First-principles data

[r2SCAN] Ni2CaP2 (I4/mmm, No. 139): ħω_max = 46 meV
[HSE06] Nb2P4O15 (P21, No. 4), niobium-site molybdenum, site 2a at 0.22 0.98 0.9: (1+/0) charge transition level above the VBM = 2.46 eV, donor ionization energy (1+/0) = 2.88 eV
[PBEsol] ZrKPO5 (C2/c, No. 15): minimum optical phonon frequency ω_min at the Γ point (imaginary modes negative) = 38.25 cm^-1, relative permittivity εr (electronic contribution, averaged over directions) = 3.485, zero-frequency electronic refractive index (directional average) = 1.867
[r²SCAN+U] VCrSc2O6 (R3, No. 146): mean Bader charge on scandium atoms = 2.10 e, mean Bader charge on chromium atoms = 1.86 e, mean Bader charge on vanadium atoms = 1.95 e, mean Bader charge on oxygen atoms = -1.33 e
[r2SCAN] Cu2GdLaO2S2 (P4mm, No. 99): E_f = -2.23 eV atom⁻¹
[r2SCAN] MnCu3S4 (P-43m, No. 215): VB1–VB2 splitting in the spin channel of the VBM = 0.07 eV
[r²SCAN shifted to the HSE06 gap] TmLaS3 (Pnma, No. 62): long-wavelength refractive index = 2.55, ε∞ = 6.49, n(589 nm) = 2.73, Δn (long-wavelength limit) = 0.037, 589 nm birefringence = 0.050, direct optical absorption onset E_onset at 1 μm⁻¹ = 2.51 eV
[r²SCAN+rVV10] cubic GaAs(110) on cubic Si(110), lattice match 3: work of separation per unit interface area = 1.85 J m⁻², shortest interfacial contact distance = 2.39 Å, potential energy step across the interfacial dipole layer = -0.34 eV
[r2SCAN] Sr4Sb2O (I4mm, No. 107), -2% uniaxial strain along [001] (remark: without LO-TO splitting): highest Γ-point phonon frequency = 295 cm^-1
[LDA] monoclinic Cu2SiS3, silicon-site silver, 1 in 6: computed width of the largest electronic gap close to EF = 1.027 eV, computed E_gap (HOMO-LUMO) = 0.000 eV; vs experiment: undoped Cu2SiS3 (Cc): band gap = 2.56 eV (powder)
[r2SCAN] MgAgF3 (R-3c, No. 167): pressure coefficient of the band gap dE_g/dP = 8.8 meV/GPa, computed band gap volume deformation potential = -0.83 eV, computed direct band gap deformation potential ∂Eg,dir/∂ln V = -1.37 eV, modulus of hydrostatic compression = 94.2 GPa
[rVV10] Ge2LaNbO6 (R3): minimum optical phonon frequency ω_min at the Γ point (imaginary modes negative) = -30.95 cm^-1